Simulation summary

MgLaScO4 (Aem2) by DFT-PBEsol => volume 12.5 Å³ per atom
AgBaSb (#194), K_Ba center, at the defect's most favorable μ limit by r2SCAN+rVV10 with HSE06 band edges (remark: Its formation energy is below zero at every Fermi level, so either the crystal takes up this defect in bulk, or a competing phase that would limit it isn't listed) => formation energy with Fermi level at valence band top (charge 0) -0.13 eV, formation energy with Fermi level at valence band top (charge -1) -0.12 eV
Sn2AlZnBa3 (#44) by PET-MAD-S 1.6 (machine-learned potential) => lowest optical phonon at the zone centre (negative if imaginary) 46.22 cm⁻¹
C12H16N4O6S (P21) by r2SCAN+rVV10 => volume 8.7 Å³ per atom
MgAg2AsS4 (#82) by hybrid DFT (HSE06) => sizes of the largest moments within atomic spheres (S) 0.14 μB
beta-silver bismuth selenide by HSE06 with spin–orbit coupling => undoped conductivity over relaxation time (a, 300 K) 0.0022 ×10¹⁸ per Ω m s, undoped conductivity over relaxation time (a, 600 K) 0.29 ×10¹⁸ per Ω m s, undoped conductivity over relaxation time (a, 900 K) 1.9 ×10¹⁸ per Ω m s, undoped conductivity over relaxation time (c, 300 K) 0.0011 ×10¹⁸ per Ω m s, undoped conductivity over relaxation time (c, 600 K) 0.14 ×10¹⁸ per Ω m s, undoped conductivity over relaxation time (c, 900 K) 0.94 ×10¹⁸ per Ω m s
Pt4HfSe9Te (#156), neutral Vac_Pt center (site 4 of 4), 45-atom host supercell, chemical potentials taken from the elemental phases by HSE06+D3(BJ) (remark: doubtful: it includes the strain energy of another functional's geometry) => formation energy 4.76 eV
dihydroxyaluminum sodium carbonate (#74), 300 K by DFT (r2SCAN) => frequency below which heat is carried in 100 nm grains (50%) 94 cm-1, frequency below which heat is carried in 100 nm grains (90%) 488 cm-1
proustite silver thioarsenite by DFT (r2SCAN) => volume 21.7 Å³ per atom; vs observed: volume 20.98 Å³/atom (diffraction)
InSe3 (P1), at 300 K by r2SCAN+rVV10 => median speed (heat carriers along the worst direction) 1.0 km/s, median lifetime (heat carriers along the worst direction) 22 ps
Ti3AsN2 (#194) by DFT (r2SCAN) => reflectance (450 nm) 61 %, reflectance (550 nm) 62 %, reflectance (633 nm) 68 %, reflectance (650 nm) 69 %
Sb10Se3 (#166), Br_Se center (6-fold site), substituted fraction x = 1/12 by r2SCAN+D3(BJ) => substitution energy 0.29 eV
aluminum fluoride (#65) by DFT (r2SCAN) => electron effective mass 0.59 electron masses
NiGaO3 (P63/mmc), +1% biaxial strain in the (11-20) plane, other dimensions held by SevenNet-0 (machine-learned potential) => lowest optical phonon at the zone centre (negative if imaginary) 61.12 cm⁻¹
hafnium tetrachloride (#13) by hybrid DFT (HSE06) => computed band gap 5.19 eV
TbRhZn (Pnma) by DFT (r2SCAN) => unscreened plasma energy of free electrons 3.97 eV, least unscreened plasma energy over polarisations 3.05 eV, lowest plasmon 13.46 eV, plasmonic quality −ε1/ε2 at 633 nm 0.04, sunlight absorbed by an opaque piece 40 %, daylight through a 10 nm film 21 %